DFT results

BaMgSiO$_{4}$ [No. 173]
functional: an estimate of Ce³⁺'s light (r2SCAN+U ΔSCF and a learned potential's force constants)
predicted Stokes shift ΔS of the Ce³⁺ activator: 0.15 eV
estimated spectral width of each of the two luminescence bands of trivalent cerium at 300 K: 159 meV

Na3GdI3Cl3 [R3]
functional: an estimate of Ce³⁺'s light (r2SCAN+U ΔSCF and a learned potential's force constants)
predicted Stokes shift ΔS of the Ce³⁺ activator: 0.09 eV
estimated spectral width of each of the two luminescence bands of trivalent cerium at 300 K: 116 meV

YAl$_{2}$BO$_{6}$ [No. 14]
functional: an estimate of Ce³⁺'s light (PBEsol ΔSCF and a learned potential's force constants)
predicted Stokes shift ΔS of the Ce³⁺ activator: 0.74 eV
estimated spectral width of each of the two luminescence bands of trivalent cerium at 300 K: 341 meV